| crystal | space group | system | method | result | expt. |
|---|---|---|---|---|---|
| Pb2Sn2Se2STe | Amm2 | - | rVV10 | ΔHf -0.48 eV/atom | - |
| SrCa2Ag2Al7 | R-3m | - | DFT (r2SCAN) | volume per atom 20.7 Å³/atom | - |
| Pd2AuBi | Fm-3m | (111) face, outermost layer half a plane of Bi, subsurface Pd | DFT (r2SCAN) | specific surface energy 0.94 J m-2 | - |
| In2O3 | Pnma | - | DFT (r2SCAN) | E_hull 223 meV/atom; cohesive energy 4.29 eV/atom; density 7.78 g/cm3 | In2O3 (bcc, Ia-3): density 7.18 g/cm³; In2O3 (cubic, Ia-3): cohesive energy 2152 kJ/mol (atomization energy at 0 K) |
| SrTcO3 | Imma | - | DFT (r2SCAN) | largest sphere-integrated spin magnetisation 1.49 μ_B; average spin splitting within 1 eV below the valence band maximum 0.021 eV; mean spin-splitting energy over the first 1 eV of the unoccupied bands 0.017 eV; ΔE (lowest non-altermagnetic order minus lowest altermagnetic order) 79 meV per magnetic atom | SrTcO3 (Pnma): ordered moment 2.13 μB (for Tc, at a low temperature) |
| MgZrAu2 | P4/mmm | - | DFT (r2SCAN) | wavelength of the dip in reflectivity 400 nm; reflectance at the dip minimum 38 % | - |
| SmB3O6 | Pca21 | temperature: 300 | DFT (r2SCAN) | lattice contribution to the thermal conductivity at 300 K, maximized over direction (Boltzmann equation, r2SCAN functional) 9.46 W/(m K); isotopically pure average lattice thermal conductivity at 300 K (r2SCAN, BTE) 7.66 W/(m K); relative weight of four-phonon processes in the scattering of heat-conducting phonons at 300 K (r2SCAN Boltzmann transport) 3.7 %; cutoff MFP giving half of the total lattice thermal conductivity at 300 K by the BTE with the r2SCAN meta-GGA 27.5 nm; phononic thermal conductivity κph parallel to the crystallographic a axis at 300 K from the BTE at the r2SCAN level 5.61 W/(m K); phonon thermal conductivity along b at 300 K from r²SCAN Boltzmann transport calculations 6.86 W/(m K) | - |
| SrIrPdGaSn | P4/nmm | - | DFT (r2SCAN) | Pd NQCC (absolute value) 52.9 MHz; position of the highest-frequency peak in the palladium NQR spectrum 15.9 MHz; Vzz at the Ga nucleus -1.42 ×10²¹ V/m²; electric field gradient asymmetry η at the gallium nucleus 0.00; Ga NQCC (absolute value) 5.86 MHz; position of the highest-frequency peak in the gallium NQR spectrum 2.93 MHz | - |